The measured electron affinity of Gd is 0.21 eV.

For Tb, the electron affinity is 0.13 eV.

What is the electron affinity of Dy? It is 0.015 eV.

The electron affinity of Yb is not positive, as its atom forms no stable anion.

For Lu, the electron affinity is 0.24 eV.

The electron affinity of Hf is 0.18 eV.

Ta's electron affinity is 0.33 eV.

Tables give the electron affinity of W as 0.82 eV.

Re has an electron affinity of 0.060 eV.

The element Os has an electron affinity of 1.08 eV.